Sr2RuH6 in Fm-3m / r2SCAN meta-GGA / field gradient Vzz (Sr) 0.00 ×10²¹ V/m² / field gradient Vzz (Ru) 0.00 ×10²¹ V/m² / field gradient Vzz (H) 0.85 ×10²¹ V/m² / field gradient's asymmetry (H) 0.00 / quadrupole coupling size (H) 0.059 MHz / highest NQR line (H) 0.044 MHz
Li₂CdGeTe₄ in I4̄2m / r2SCAN meta-GGA / volume 31.2 Å³ per atom
Ba₃Cr₂S₆ in R3̄c, temperature: 300 / Boltzmann equation in the hybrid HSE06 (remark: without scattering by spins) / mean lattice thermal conductivity at 300 K by the Boltzmann equation in HSE06 2.07 W/(m K) / lattice thermal conductivity in its worst direction at 300 K by the Boltzmann equation in HSE06 1.64 W/(m K) / ratio of the best direction's lattice thermal conductivity to the worst's at 300 K by the Boltzmann equation in HSE06 1.79
C₁₆H₁₄IN₅ in P2₁ / r²SCAN+rVV10 / mean Bader basin volume (C) 10.2 Å³ / mean Bader basin volume (H) 6.5 Å³ / mean Bader basin volume (N) 13.1 Å³ / mean Bader basin volume (I) 48.6 Å³
TaTiNb₄Ge₄ in P4/m, (110) in-plane biaxial strain of +1.5% / PBEsol+DMFT / largest lasting moment of a d shell in the paramagnet 0.153 μB / largest instantaneous moment of a d shell 1.725 μB / mass enhancement of the quasiparticles 1.107
Fe3Co3Ni2 in Immm / r2SCAN meta-GGA / nearest neighbours (Fe–Ni) 2.39 Å / nearest neighbours (Co–Ni) 2.43 Å / nearest neighbours (Fe–Co) 2.45 Å
MgUHf₂₂O₂₄N₁₆(010) surface in Pm / r2SCAN meta-GGA / surface energy 1.27 J/m²
Tl₃TaSe₃S in R3m / r²SCAN+rVV10 / electron density of states mass 2.8 m_e / effective density of conduction states at 300 K 1.2e+20 per cm³ / distance to the next conduction band 0.04 eV / hole mass 0.75 m_e / hole density of states mass 2.0 m_e / effective density of valence states at 300 K 6.9e+19 per cm³
Ba₃Ge₂Sb₂ in Immm / r²SCAN+rVV10 / plasma frequency 2.71 eV / rms Fermi velocity 4.87 ×10⁵ m/s / resistivity times mean free path 37.9 ×10⁻¹⁶ Ω m² / lowest plasma frequency 1.70 eV / highest plasma frequency 3.86 eV / resistivity times mean free path along best axis 23.7 ×10⁻¹⁶ Ω m²
RbOsV₂O₈ in C2/m, 189Os Mössbauer parameters / r2SCAN meta-GGA / isomer shift against a source of ¹⁸⁹Ir (Os) -0.21 mm/s
Zr3PtS4Se2Te2 in P1 / HSE06+D3(BJ) / energy of formation -1.26 eV per atom
LaBiMg17O20 in P21/m / r²SCAN+U / density 4.45 g/cm³ / energy above competing phases 41 meV/atom
C₄H₄MnN₈O₂ in P2₁/c / r²SCAN+rVV10 / bulk over shear modulus 3.28 / longitudinal sound speed 4.15 km/s / transverse sound speed 1.93 km/s / mean sound speed 2.18 km/s / Debye temperature 297 K / minimum lattice thermal conductivity 0.94 W/(m K)
Ag₃InGa₂Se₆ in I4̄, missing Ga atom (v_Ga), on the 2b lattice site at 0, 0, 0.5 / r²SCAN+rVV10 with HSE06 band edges / unpaired electrons (charge +2) 1 / unpaired electrons (charge +1) 0.00 / unpaired electrons (charge 0) 1 / unpaired electrons (charge -1) 2 / unpaired electrons (charge -2) 1 / unpaired electrons (charge -3) 0.00
Sc₂ZrN₃ in Immm / r2SCAN meta-GGA / interband ε2 (3 eV) 3.0 / interband ε2 (5 eV) 6.1
TlCd₂InCl₈ in C2/m / r²SCAN+rVV10 shifted to the HSE06 gap / refractive index at long wavelengths 1.88 / electronic permittivity 3.53 / refractive index at 589 nm 1.93 / birefringence at long wavelengths 0.052 / birefringence at 589 nm 0.057 / Abbe number 25
GdFeAl₄ in Pmma / r2SCAN meta-GGA / bulk modulus 92 GPa
Ti₃MoAl in Cmcm / r2SCAN meta-GGA / resistivity times mean free path along worst axis 19.7 ×10⁻¹⁶ Ω m²
ZnZrNb₂O₈ in P2 / r2SCAN meta-GGA / shear modulus 55.4 GPa / Young's modulus 149 GPa / Poisson ratio 0.35 / density 5.59 g/cm³ / hydrostatic bulk modulus 161 GPa / universal anisotropy index 1.1
CaSc₂Pd₂(100) surface in P4/mbm, 7.8 Å thick film / r2SCAN meta-GGA / mean distance to the nearest neighbour 2.698 Å / distance between the film's outermost nuclei 5.742 Å / shortest distance between two atoms 2.640 Å
Rb₃Ba₂PuO₆ in C2/m / r²SCAN+U / mean Bader charge (Rb) 0.81 e / mean Bader charge (Ba) 1.52 e / mean Bader charge (Pu) 2.52 e / mean Bader charge (O) -1.33 e
orthorhombic CaCl₂ in Pnnm / PET-OMat (a learned potential that was trained on PBE), at its own relaxed structure and not DFT's / energy of formation -2.40 eV per atom [lab value: formation enthalpy -795.4 kJ/mol (quoted from a thermochemical compilation)]
HoCuSb₂ in P4/nmm / r2SCAN meta-GGA / mean interband ε2 from 800 to 2500 nm 17
Mg₃P₂ in Ia3̄, H interstitial defect (Hᵢ), under the most favorable growth conditions for the defect / r²SCAN with HSE06 band edges / formation energy with Fermi level at valence band top (charge +1) 0.08 eV / formation energy with Fermi level at valence band top (charge -1) 2.96 eV
CuAl in I41/amd / r2SCAN meta-GGA / field gradient Vzz (Cu) -0.62 ×10²¹ V/m² / field gradient's asymmetry (Cu) 0.00 / quadrupole coupling size (Cu) 3.29 MHz / highest NQR line (Cu) 1.65 MHz / field gradient Vzz (Al) 0.07 ×10²¹ V/m² / field gradient's asymmetry (Al) 0.00
CeMgTl in P-62m / r2SCAN meta-GGA / log moment slope with log volume 0.15 / hydrostatic bulk modulus 50.3 GPa
amorphous Hf72Al28 oxynitride with 50% N / r²SCAN+rVV10 (remark: a learned potential made the glass; this method failed its lab check; its conductivities tend to be low) / Allen-Feldman thermal conductivity at 300 K 0.754 W/(m K) / thermal diffusivity at 300 K 0.312 mm²/s
Ti3AlC in Pm-3m, Sc substituting for Ti, 1 in 24 / HSE06 hybrid DFT / substitution energy 0.27 eV
LaRuGe in P4/nmm / r2SCAN meta-GGA / plasma energy 3.2 eV / root mean square Fermi speed 0.32 ×10⁶ m/s / states of both spins at Fermi level 0.87 per eV per atom / electron phonon coupling lambda 0.57 / transport electron phonon coupling 0.64 / phonon energy below which half of the transport coupling lies 12 meV
amorphous HfSiO4, Co on Si's site, mean over sites / HSE06 hybrid DFT (remark: this method missed its lab check; a learned potential made the glass) / vertical level above valence band (charge -1 to -2) 4.72 eV / vertical level below conduction band (charge -1 to -2) 1.22 eV / vertical level above valence band (charge -2 to -1) 1.26 eV / vertical level below conduction band (charge -2 to -1) 4.68 eV / vertical level above valence band (charge -3 to -2) 3.89 eV / vertical level below conduction band (charge -3 to -2) 2.05 eV
Li6CuB4O10 in P-1 / r²SCAN shifted to the HSE06 gap / refractive index at long wavelengths 1.58 / electronic permittivity 2.49 / refractive index at 589 nm 1.59 / birefringence at long wavelengths 0.129 / birefringence at 589 nm 0.138 / Abbe number 63
Mg8Pd2Sn in C2/m / r2SCAN meta-GGA / plasma frequency 4.58 eV / rms Fermi velocity 7.47 ×10⁵ m/s / resistivity times mean free path 18.8 ×10⁻¹⁶ Ω m² / lowest plasma frequency 4.08 eV / highest plasma frequency 5.14 eV / resistivity times mean free path along best axis 15.8 ×10⁻¹⁶ Ω m²